Simulation summary

Hf2S [P63/mmc], -2.4% (10-10) biaxial strain
functional: MACE-MPA-0 (machine-learned potential)
lowest optical phonon frequency at Γ (imaginary shown as negative): 63.42 1/cm

CdSn2O2Br2 [C2/m]
functional: DFT-HSE06
computed electronic band gap of a single layer: 3.35 eV

C12H28NiP2Se4 [P21/c], 4.5 GPa
functional: r2SCAN+rVV10
volume: 9 Å³/atom
observed: C12H28NiP2Se4 (P21/c) at ambient pressure: volume 10.85 Å³/atom (100 K, diffraction)

Rb2Sr2NpS6 [C2/m]
functional: r2SCAN+rVV10
highest spin moment in any atom-centred sphere: 1.68 μ_B

KCoScF6 [P312]
functional: r2SCAN+U
local magnetic moment on Co: 2.65 μ_B

SiAsS [P-1], p-type conduction
functional: r2SCAN + spin-orbit coupling
thermoelectric power (TEP) at 900 K with doping of 1e+18 per cubic centimetre: 681 uV/K
thermoelectric power (TEP) at 900 K with doping of 1e+19 per cubic centimetre: 484 uV/K
thermoelectric power (TEP) at 900 K with doping of 1e+20 per cubic centimetre: 288 uV/K
thermoelectric power (TEP) at 900 K with doping of 1e+21 per cubic centimetre: 109 uV/K

Pb2Zn3S5 [R3m], at 3 GPa
functional: DFT-HSE06
relative volume change: -5.527 %

ScCuAs2 [I4/mmm]
functional: DFT-r2SCAN
formation energy: -0.8 eV atom⁻¹

BaNiPtIn2 [P4/nmm]
functional: DFT-r2SCAN
ωp: 4.35 eV
rms electron group velocity at EF: 5.44 ×10⁵ m/s
ρ·λ: 14.4 ×10⁻¹⁶ Ω m²
smallest intraband plasma frequency: 2.98 eV
largest intraband plasma frequency: 4.90 eV
ρλ product along the best axis: 11.2 ×10⁻¹⁶ Ω m²

CuPdRhS4 [Imma]
functional: DFT-r2SCAN
Bader partial charge averaged over Cu sites: 0.61 e
Bader partial charge averaged over Pd sites: 0.60 e
Bader partial charge averaged over Rh sites: 0.65 e
Bader partial charge averaged over S sites: -0.46 e

V4Ni5 [I4/mmm]
functional: DFT-r2SCAN
volume: 12 Å³/atom

Y4CoCu3 [Pmm2]
functional: r2SCAN + spin-orbit coupling
mL(Co) with spins along the a direction: 0.056 μ_B
Co orbital moment for magnetization along the c axis: 0.065 μ_B

YLuAl2O6 [P-3m1]
functional: CAM-B3LYP
computed band gap: 8.6 eV

La3Ru8P8 [P4/mmm]
functional: DFT-r2SCAN
Vzz(Ru): 5.57 ×10²¹ V/m²
Ru quadrupolar asymmetry parameter ηQ: 0.19
magnitude of the Ru quadrupole coupling constant: 61.9 MHz
highest-frequency Ru NQR line: 18.4 MHz

TeCl4 [C2/c]
functional: RPBE
remark: it relaxed far from the starting structure
formation energy: -0.6 eV atom⁻¹
observed: formation enthalpy -77.2 kcal/mol (298 K)

La27Ir17Zn (0 1 -1) [P1]
functional: DFT-r2SCAN
E_surf: 0.8 J/m²

CoIrPd [I4mm]
functional: DFT-r2SCAN
μ_0M_s: 0.94 T
spin polarization ratio at the Fermi level: -27 %

ZrZn2 [P63/mmc]
functional: DFT-r2SCAN
K0: 115 GPa

PdF4 [P212121]
functional: DFT-r2SCAN
effective electron mass in the b direction: 4.9 m₀
electron effective mass along the c axis: 8.8 m₀
effective mass of electrons along the crystallographic a axis: 13 m₀

Pb3SnS4 [Cmmm], at 3 GPa
functional: DFT (LDA)
volume: 23 Å³/atom

SrAg3Mn4O12 [Im-3]
functional: r2SCAN+U
bare Drude plasma energy: 2.94 eV
absorptance averaged over the solar spectrum in the opaque limit: 65 %
daylight transmittance of a 10 nm film: 55 %
average interband ε₂ between 800 and 2500 nm: 10

amorphous Ge24As12Te64
functional: r2SCAN+rVV10
remark: a learned potential made the glass; its conductivities tend to be high
Cahill-Pohl minimum thermal conductivity at 300 K: 0.25 W/(m·K)
high-temperature limit of the Cahill-Pohl minimum thermal conductivity: 0.25 W/(m·K)
longitudinal acoustic velocity: 2.27 km s⁻¹
shear wave speed: 1.21 km s⁻¹

SrSiS3 [C2/m]
functional: DFT-HSE06
computed band gap: 3.6 eV

delafossite CuScO2 [R-3m], Sc vacancy
functional: r2SCAN with HSE06 band edges
remark: further charges may be stable
number of singly occupied orbitals in the -2 charge state: 1
number of singly occupied orbitals in the -3 charge state: 0.00

ordered LiAlSe0.5Te1.5 [C2]
functional: SG4
average electron effective mass: 0.36 m₀

RbScO2 [P4/nmm], at 3 GPa
functional: DD-RSH-CAM
computed band gap: 7.1 eV

Hf4IrAu [P4/mmm], [001] axis strained uniaxially by +3%
functional: r2SCAN-L
D(E) averaged from about 0.2 eV below to about 0.2 eV above EF: 0.509 states/eV per atom
uniaxial normal stress (compression negative): 2.808 GPa

YbCuPb [P63/mmc], (0001) surface, ending in half a plane of Yb over CuPb
functional: DFT-r2SCAN
workfunction: 2.7 eV

BAsO3 [P21/c]
functional: r2SCAN+rVV10 and r2SCAN
electron–LO-phonon coupling constant αe: 2.22
e⁻ polaron binding energy: 179 meV
effective mass of the electron polaron: 1.8 m₀
hole polaron coupling constant (Froehlich alpha): 3.72
binding energy of the hole polaron: 302 meV
polaron mass for holes: 7.3 m₀

GdO(NO3) [Aem2]
functional: r2SCAN+rVV10
in-plane electron mass: 3.2 m₀
electron effective mass for density of states calculations: 3.5 m₀
effective density of states in the conduction band at 300 K: 1.7e+20 per cm³
energy separation to the next conduction band of the same spin: 0.20 eV
valence-band hole effective mass: 3.2 m₀
effective hole mass in the layer plane: 2.3 m₀

FeSbTe [P21/c]
functional: DFT-r2SCAN
Fe 3d PDOS at EF (states/eV/Fe atom): 0.21
Sb 5s PDOS at EF (states/eV/Sb atom): 0.014
Sb 5p PDOS at EF (states/eV/Sb atom): 0.066
Te 5s PDOS at EF (states/eV/Te atom): 0.010
Te 5p PDOS at EF (states/eV/Te atom): 0.080

ScRhBi [F-43m]
functional: DFT-r2SCAN
real part of the dielectric constant at a wavelength of 633 nm: 17
imaginary part of the relative permittivity at 633 nm: 7.3